1. CV2 (P-3m1): GFN1-xTB (tight binding) volume 10.8 Å³/atom; vs measured: CV2 (Pbcn): volume 10.99 Å³/atom (diffraction)
2. Li4Ca2MgSi2N6 (C2/m), Si-site Al, in the growth that favours it most: r²SCAN with HSE06 band edges (remark: further charges may be stable) formation energy with Fermi level in mid gap 0.13 eV
3. CuTi3V2(PO4)6 (P1): r²SCAN+U shifted to the HSE06 gap theoretical onset above band gap 0.01 eV, onset of direct absorption at 10 per μm 2.27 eV, direct absorption at 589 nm 1.3 per μm, efficiency of an ideal solar cell 0.5 μm thick by direct absorption 22.2 %
4. a-Al0.9Si0.1O1.55/Si: dielectric-dependent PBE0 (remark: a learned potential made the glass; this method failed its lab check) theoretical insulator gap 7.501 eV
5. Co3Mn5O16 (Cm): r²SCAN+U largest atomic moment 2.66 μB, magnetisation 0.10 T, lead of parallel spins over the best other order -6 meV per magnetic atom
6. ZnAsF5 (C2/c): r2SCAN meta-GGA energy above hull 96 meV/atom, cohesive energy 3.56 eV/atom, density 4.20 g/cm³
7. WGeSi (I4mm): TPSS volume 14.1 Å³/atom
8. VCrIr6 (P-6m2): r2SCAN meta-GGA resistivity times mean free path along worst axis 15.5 ×10⁻¹⁶ Ω m²